{"compound": "silica", "space_group": "R3̄c", "system": "compare: structure", "lab value": "SiO2 (P3121): volume 12.58 Å³/atom (diffraction); SiO2 (low quartz (α-quartz), P3121): formation enthalpy -910.9 kJ/mol (298 K)", "method": "GGA-PBEsol", "volume calculated with the PBEsol functional [Å³/atom]": 11.79, "PBEsol formation enthalpy ΔHf at 0 K [eV atom⁻¹]": -2.812}